Computed values

Crystal	Space group	Case	Functional	Remark	Result	observed
rhombohedral SbI3(10-11) surface	-	terminated by I over I and Sb	r²SCAN+rVV10	-	outward displacement of the outermost I atoms relative to the slab centre 0.06 Å	-
Cu2BS3	Cc	calculated at 300 K	r²SCAN	-	phonon frequency at 50% of cumulative κ_lat (grain size 100 nm) 64 cm^-1; phonon frequency at 90% of cumulative κ_lat (grain size 100 nm) 95 cm^-1	-
AlPO4	C2/c	-	r²SCAN	-	V/N 22.9 Å^3/atom	volume = 22.45 Å³/atom (diffraction)
TaTi3Si2	Fmm2	-	r²SCAN	-	density 6.776 g/cc; average nearest-neighbor distance 2.576 Å; lattice parameter a 4.954 Å; cell parameter along the b axis 8.655 Å; c lattice constant 8.705 Å; mean bond length between the Ta site and its 15 nearest neighbours 2.987 Å	-
NbCr4Al	F-43m	-	r²SCAN	-	Nb 4d partial density of states at the Fermi level per eV per Nb atom 0.14; Cr 3d partial density of states at the Fermi level per eV per Cr atom 0.53; Al 3p partial density of states at the Fermi level per eV per Al atom 0.048	-
BaSn2O2(OH)2	P21/m	-	r²SCAN+rVV10 and r²SCAN	-	electron polaron coupling constant α 2.42; stabilisation energy of the electron polaron 93 meV; polaron mass for electrons 1.3 m_e; hole Fröhlich parameter α_h 3.99; binding energy of the hole polaron 162 meV; effective longitudinal optical phonon frequency 37 meV	-
CaGe(BO3)2	R-3	-	r²SCAN	-	frequency of the most intense Raman mode 462 cm^-1; integrated intensity of the strongest Raman line as a percentage of the total 63; scattering efficiency of the strongest Raman line 72 ×10⁻⁹ per cm per sr; Raman efficiency (total) 110 ×10⁻⁹ per cm per sr; mean ε_∞ 3.11	-
Pd7Ge2Bi	I4/mmm	-	r²SCAN	-	rigidity modulus 41.8 GPa; elastic modulus 115 GPa; transverse contraction ratio 0.37; density 10.9 g/cc; hydrostatic bulk modulus 146 GPa; universal anisotropic index 0.47	-
SrCaMgAsP	Cmc21	-	r²SCAN+rVV10	-	mean Sr on-site force constant 69 N/m; mean Ca on-site force constant 85 N/m; mean Mg on-site force constant 98 N/m; mean As on-site force constant 98 N/m; mean P on-site force constant 105 N/m	-
RbIBr2	P63/mmc	-	HSE	-	calculated VBM–CBM gap 3.06 eV	-
Sc2GeN	R-3m	-	r²SCAN	-	bulk modulus B 130 GPa	-
MgGa2SnN4	I-42m	-	r²SCAN	signs depend on the cell's orientation	piezoelectric matrix element e14 (stress-charge form) 0.54 C m⁻²; piezoelectric matrix element e36 (stress-charge form) 0.42 C m⁻²	-
EuPd2Si2	I4/mmm	-	r²SCAN	-	unsigned quadrupole coupling constant (QCC) of Pd 17.8 MHz; highest Pd NQR frequency 5.34 MHz; principal EFG component V_zz at the Si site 1.46 ×10²¹ V/m²; Si quadrupolar asymmetry parameter η_Q 0.04	-
CoAlGa (50% Ga)	Pm-3m	random substitutional alloy	r²SCAN	-	V/N 11.5 Å^3/atom	-
CuCdHgGaSe4	I-4	-	r²SCAN	-	ΔH_f -0.52 eV/atom	-
CuMgV2O6	P-1	-	r²SCAN+U	-	largest atom-resolved magnetic moment 0.77 μB; volume magnetization μ_0M 0.12 T; energy change from FM to the most stable non-FM ordering 1 meV per magnetic atom	-
Ba2CaPd3O6	Fmmm	-	r²SCAN shifted to the HSE06 gap	-	a-axis refractive index at 589 nm 2.36; refractive index along the b axis at 589 nm 2.28; n_c(589 nm) 2.33	-
Zr2In	P63/mmc	-	GGA-PBEsol	-	lowest Γ-point phonon frequency excluding acoustic modes (imaginary reported as negative) 62.59 cm^-1; phonon resistivity ρ_ph perpendicular to c at room temperature 92.35 μΩ cm; ρ_ph(300 K) along c 32.92 μΩ cm; electron-phonon coupling parameter 0.702; 300 K electron mean free path 2.256 nm	-
Sc4AlC2Pb	P-6m2	-	GGA-PBEsol	-	C33 184.3 GPa; C44 52.10 GPa; Poisson's ratio (Voigt–Reuss–Hill average) 0.227; polycrystalline longitudinal sound velocity 5.887 km s⁻¹; polycrystalline transverse sound velocity 3.498 km s⁻¹; Debye temperature from elastic constants 441.9 K	-
BeOsSn	I4mm	-	GGA-PBEsol	-	lowest Γ-point phonon frequency excluding acoustic modes (imaginary reported as negative) 121.0 cm^-1	-
TlNpBr6	R-3	-	r²SCAN+rVV10	-	magnetization M 0.25 μ_B/atom	-
Ba2CrH7	C2/c	-	r²SCAN	-	principal EFG component V_zz at the Cr site 1.26 ×10²¹ V/m²; Cr quadrupolar asymmetry parameter η_Q 0.14; unsigned quadrupole coupling constant (QCC) of Cr 4.57 MHz; highest Cr NQR frequency 2.29 MHz	-
GdMnGe	Pnma	-	r²SCAN	-	(ρλ)_max (worst transport axis) 181 ×10⁻¹⁶ Ω m²	-
ZnHCl	P21/c	-	r²SCAN+rVV10	-	E_hull 43 meV per atom; atomisation energy per atom 2.45 eV/atom; density 3.20 g/cc	-